Calculated properties

formula & symmetry & case & functional & remark & result & lab value \\
\hline
MgGeTeO$_6$ & P4$_2$nm & (1 0 0) surface plane & HSE06, as a correction to r²SCAN+rVV10 & - & surface IP (HSE06) 9.52 eV; depth of the HSE06 conduction band edge below the vacuum level at the most stable surface 6.35 eV & - \\
PdIrSb & P4/nmm & - & HSE06 & - & calculated electronic band gap 0.00 eV & - \\
AmAl$_2$S$_4$ & Cccm & - & r²SCAN+SOC & - & magnetocrystalline anisotropy constant 5.20 MJ/m³; MCA energy 5.2 meV per magnetic atom & - \\
2H delafossite cuprous ferrite & - & - & r2SCAN & - & bulk modulus K 160 GPa & CuFeO2 (R-3m): bulk modulus 148 GPa (powder, high-pressure X-ray diffraction) \\
InMgAgSe$_3$ & Cm & - & HSE06 & - & valence-band N$_v$*K* at the HSE06 level 5.4; minimum effective mass of holes over all directions at the HSE06 level 0.28 m0; HSE06 hole effective mass along the heaviest direction 26.67 m0; min[E$_{VB1}$(k) − E$_{VB2}$(k)] for the top two valence bands near the VBM (HSE06) 0.40 eV; assured hole complexity factor calculated with the HSE06 hybrid functional 4.1; assured hole density-of-states effective mass (HSE06) 1.87 m0 & - \\
Ga$_3$Ru$_4$Cr & I4/mmm & - & r2SCAN & - & average volume per atom 13.4 Å³/atom & - \\
AlK$_3$Te$_3$ & P2$_1$/c & - & r²SCAN+rVV10 & - & occupied Te 5p band center relative to the valence band maximum -1.19 eV & - \\
CrMg$_2$BiO$_6$ & Cmcm & - & HSE06 & - & calculated electronic band gap 1.87 eV & - \\
K$_3$ReO$_2$C$_4$N$_4$ & P-1 & mobile electrons & r²SCAN+SOC & The electrons are so heavy that they may hop rather than move in bands, which the calculation assumes & thermoelectric power at 900 K and a carrier density of 1e+18 cm⁻³ -779 uV/K; thermoelectric power at 900 K and a carrier density of 1e+19 cm⁻³ -580 uV/K; thermoelectric power at 900 K and a carrier density of 1e+20 cm⁻³ -381 uV/K; thermoelectric power at 900 K and a carrier density of 1e+21 cm⁻³ -175 uV/K & - \\
CmCl$_3$ & P6$_3$/m & at 300 K & r2SCAN & - & κ$_{ph}$ 2.0 W m⁻¹ K⁻¹; κ$_L$ (isotopically pure) 2.0 W m⁻¹ K⁻¹; lattice thermal conductivity including grain-boundary scattering (100 nm grains) 1.5 W m⁻¹ K⁻¹; lattice heat diffusivity 1.3 mm²/s; ρc_v 1.56 MJ/(m³ K); heat-capacity-weighted anharmonic linewidth-to-frequency ratio in percent 3.1 & - \\
Mg$_2$Sr$_6$Ba & C2/m & - & r2SCAN & - & E$_{hull}$ 44 meV per atom; cohesive energy (E$_{coh}$) 1.80 eV/atom; ρ$_{calc}$ 2.66 g/cc & - \\
SnCaC$_2$O$_6$ & R-3 & -1.5% biaxial strain in the (0001) plane & QSGW & - & calculated minimum direct band gap 6.526 eV & - \\
NiBaGe$_3$ & Cmcm & - & r2SCAN & - & calculated electronic band gap 0.00 eV & - \\
BeMgO$_2$ & Pna2$_1$ & point defect F$_{O}$, site 4a at 0.11 0.15 0.43, in the growth that favours it most & r²SCAN with HSE06 band edges & further charges may be stable & ΔH$_f$ (E$_F$ = E$_{VBM}$ + E$_g$/2) -0.75 eV & - \\
YAuSnS3 & Cmcm & - & r2SCAN & - & modulus of elasticity in shear 22.4 GPa; tensile modulus 58.1 GPa; negative ratio of transverse to axial strain 0.30; ρ$_{calc}$ 5.69 g/cc; bulk modulus −V(∂P/∂V) 44.6 GPa; universal elastic anisotropy index 1.4 & - \\
ZrPd6Ag & P4/mmm & - & r2SCAN & - & nearest-neighbour Pd–Pd distance 2.80 Å; shortest Zr–Pd bond length 2.80 Å; shortest Pd–Ag bond length 2.82 Å & - \\
indium sulphide (In$_2$S$_3$) & I4$_1$/amd & (1 1 0) surface plane, top layer half a layer of In$_3$S$_6$, then In, from the bulk band edges & HSE06 & - & surface electron affinity χ 5.10 eV & - \\
3R-tungsten disulphide & R3m & point defect F$_{S}$, site 3a at 0 0 0.42 & r²SCAN+rVV10 with HSE06 band edges & - & (1+/0) CTL above the VBM 0.79 eV; (1+/0) CTL below the CBM 0.82 eV; (0/1−) CTL above the VBM 1.25 eV; (0/1−) CTL below the CBM 0.36 eV & - \\
PdAgCl$_2$F$_4$ & P-1 & - & r2SCAN & - & elastic stiffness C44 30.2 GPa; elastic stiffness C55 11.4 GPa; elastic stiffness C66 11.4 GPa; elastic stiffness C14 -14.4 GPa; elastic stiffness C15 -2.3 GPa; elastic stiffness C16 3.7 GPa & - \\
CsTl2In3F12 & R-3m & - & r2SCAN & - & average volume per atom 19.6 Å³/atom & - \\
CaYGe2 & Amm2, orthorhombic & - & r2SCAN & - & average volume per atom 23.4 Å³/atom & - \\
gadolinium thiophosphate (GdPS$_4$) & I4$_1$/acd & - & HSE06 & - & calculated minimum direct band gap 3.30 eV & - \\
Ba4Zn3Ga5 & P-6m2 & - & r2SCAN & - & average volume per atom 28.7 Å³/atom & - \\
Al$_4$Ir$_2$RhLa & R-3m & - & r2SCAN & - & 5d-projected electron count per Ir site in the occupied bands 8.2; band center ε_5d − E$_F$ of occupied Ir states -3.02 eV; 3p-projected electron count per Al site in the occupied bands 2.1; band center ε_3p − E$_F$ of occupied Al states -3.82 eV & - \\